First-principles data

LaBi$_{2}$Cu$_{2}$O$_{4}$Se$_{2}$ (space group I4/mmm, tetragonal) | r2SCAN+rVV10 | Bi quadrupolar coupling magnitude 203 MHz | frequency of the uppermost Bi NQR line 33.9 MHz | electric field gradient (EFG) V$_{zz}$ at copper nuclei 2.61 ×10²¹ V/m² | Cu quadrupolar asymmetry parameter η$_{Q}$ 0.00 | Cu quadrupolar coupling magnitude 13.9 MHz | frequency of the uppermost Cu NQR line 6.94 MHz
PbRuF$_{5}$ (space group C2/c, monoclinic) | r²SCAN | electron m* (∥ b) 36 m0
Sn$_{2}$VMo$_{2}$S$_{10}$ (space group P$\bar{3}$m1, trigonal) | rVV10 | enthalpy of formation -0.59 eV/atom
RhSeF (space group P3m1, trigonal), mobile holes (h⁺) | HSE06 with spin–orbit coupling | Seebeck coefficient S at T = 300 K and doping concentration 1e+18 cm⁻³ 484 μV K⁻¹ | Seebeck coefficient S at T = 300 K and doping concentration 1e+19 cm⁻³ 289 μV K⁻¹ | Seebeck coefficient S at T = 300 K and doping concentration 1e+20 cm⁻³ 117 μV K⁻¹ | Seebeck coefficient S at T = 300 K and doping concentration 1e+21 cm⁻³ 32 μV K⁻¹
CuF (space group I4$_{1}$/amd, tetragonal) | r²SCAN | m$_{e}$* 1.70 m0
BiSb$_{2}$Te$_{4}$ (space group R$\bar{3}$m, rhombohedral) | r2SCAN+rVV10 (remark: doubtful) | density of states within about 0.2 eV of the Fermi energy 0.509 states/eV per atom
Ba$_{2}$MgCd$_{3}$Sb$_{4}$ (space group C222, orthorhombic) | HSE06 | bulk modulus K 37 GPa
WFeP$_{8}$ (space group P$\bar{3}$1c, trigonal) | r²SCAN | interband ε$_{2}$ at 0.5 eV 16 | interband ε$_{2}$ at 0.75 eV 16 | interband ε$_{2}$ at 1 eV 9.7 | interband ε$_{2}$ at 1.25 eV 10 | interband ε$_{2}$ at 1.5 eV 17 | interband ε$_{2}$ at 2 eV 15
SbPO$_{4}$ (space group P2$_{1}$/m, monoclinic) | r2SCAN+rVV10 and r2SCAN | electron Fröhlich coupling constant 5.68 | dimensionless Fröhlich hole–phonon coupling constant 3.61 | binding energy of the hole polaron 222 meV | hole-polaron mass m$_{pol}$ 2.7 m0 | average energy of the polar longitudinal-optic modes 58 meV
Cs$_{2}$AgU$_{3}$Se$_{8}$ (space group Cm, monoclinic) | r2SCAN+rVV10 | Ag-4d N(E$_{F}$) per eV per Ag atom 0.003 | U-6d N(E$_{F}$) per eV per U atom 0.034 | U-5f N(E$_{F}$) per eV per U atom 0.51 | Se-4p N(E$_{F}$) per eV per Se atom 0.024
ScNiSi (space group P$\bar{6}$2m, hexagonal) | optPBE-vdW | volume 14.9 A^3/atom [expt.: ScNiSi (Pnma): volume = 14.81 Å³/atom (diffraction)]
In2GaP2Sb (space group Cm) | LDA (remark: doubtful: it includes the strain energy of another functional's geometry) | enthalpy of formation -0.17 eV/atom
Sr3SnN (space group Cmmm) | r2SCAN+rVV10 | ω$_{p}$ 1.09 eV | Fermi-surface rms average of v$_{F}$ 4.14 ×10⁵ m/s | ρλ 173 ×10⁻¹⁶ Ω m² | ħω_p,min 1.02 eV | highest plasma frequency ω$_{p}$ in any direction 1.14 eV | best-axis ρλ 160 ×10⁻¹⁶ Ω m²
Ag$_{4}$S$_{2}$F$_{3}$ (space group C2/c, monoclinic) | r²SCAN | bulk modulus K 65 GPa
NaBaP$_{3}$O$_{6}$N$_{3}$H$_{3}$ (space group C2/m, monoclinic) | r²SCAN | energy above the ground-state hull 0.0 meV atom⁻¹ | E$_{coh}$ per atom 4.84 eV/atom | crystallographic density D$_{x}$ 3.27 g/cm3
Tl$_{2}$MnZr$_{2}$Se$_{6}$ (space group C2/m, monoclinic) | r2SCAN+rVV10 | net spin moment 0.00 μ_B/atom
BaSrPd$_{2}$Zn$_{2}$ (space group P$\bar{3}$m1, trigonal) | r2SCAN+SOC | volume 25.2 A^3/atom
AgF3 (space group Pnma) | r2SCAN shifted to the HSE06 gap | calculated absorption edge offset above E$_{g}$ 0.27 eV | absorption threshold for vertical transitions at α = 10 μm⁻¹ 2.37 eV | absorption coefficient at 589 nm from direct transitions 0.00 per μm | ideal PCE at 0.5 μm absorber thickness (direct transitions only) 13.4 %
Y$_{2}$Ni$_{2}$Ga (space group Immm, orthorhombic) | r2SCAN, from the Fermi surface | ⟨ω$_{p}$⟩ 3.90 eV
Na$_{4}$SmDy$_{3}$S$_{8}$ (space group R$\bar{3}$m, rhombohedral) | r²SCAN | energy above the ground-state hull 2 meV atom⁻¹ | crystallographic density D$_{x}$ 4.48 g/cm3
Ca$_{3}$Te$_{2}$S (space group P$\bar{3}$m1, trigonal) | r2SCAN+rVV10 | Pugh ratio (K/G) 1.51 | P-wave velocity V$_{P}$ 4.76 km/s | shear wave velocity 2.82 km/s | average sound speed v$_{avg}$ 3.13 km/s | Θ$_{D}$ 304 K | minimum lattice thermal conductivity 0.62 W/(m K)
Y$_{5}$CuZn$_{4}$ (space group P4/mmm, tetragonal) | r²SCAN | average Bader volume of Y 17.4 Å³ | average Bader volume of Cu 26.2 Å³ | average Bader volume of Zn 27.4 Å³
W3Mo (space group I4/mmm) | r²SCAN | phonon cutoff energy 32 meV
Eu$_{2}$ZnSi$_{2}$O$_{7}$ (space group P$\bar{4}$2$_{1}$m, tetragonal) | r²SCAN | μ_Eu 6.78 Bohr magnetons
BaAgAuSnSe$_{4}$ (space group C2, monoclinic) | HSE06 | calculated band-gap energy 0.97 eV
Nb$_{12}$RhPt$_{3}$ (space group Pmmm, orthorhombic) | r²SCAN | NN Nb–Nb separation 2.57 Å | shortest Nb–Rh bond length 2.87 Å | shortest Nb–Pt bond length 2.88 Å
Sr2AgF6 (space group Cmce) | r²SCAN | hole eff. mass (c direction) 47 m0
monoclinic AlNbO$_{4}$, Ti$_{Nb}$ defect | r2SCAN with HSE06 band edges (remark: further charges may be stable) | emission bandwidth at 300 K for electron capture by a center of charge 0 0.73 eV
Y3Mg2Sb3O14 (space group R-3m) | HSE06 | calculated direct band gap 4.89 eV | calculated E$_{gap}$ with SO coupling 4.88 eV | calculated minimum vertical band gap in the presence of SOC 4.88 eV
stannite Ag$_{2}$CdSnSe$_{4}$ | r2SCAN+rVV10 | energy above the ground-state hull 14 meV atom⁻¹ | E$_{coh}$ per atom 3.12 eV/atom | crystallographic density D$_{x}$ 5.75 g/cm3 | ΔE$_{f}$ with SOC -0.378 eV/atom [expt.: Ag2CdSnSe4 (orthorhombic, Cmc21): density = 5.821 g/cm³ (calculated from X-ray lattice parameters), formation enthalpy = -300.8 kJ/mol, or -0.3897 eV/atom (298 K, EMF)]
Ag$_{3}$Sn–ZnO(0001) interface | r2SCAN with HSE06 band edges (remark: this method failed its lab check) | φ$_{Bn}$ -0.25 eV | φ$_{Bp}$ 2.75 eV
Ni2CuIn4 (space group I4/mmm) | HSE06 | min. optical phonon freq. at Γ (imag. as negative) 37.07 cm⁻¹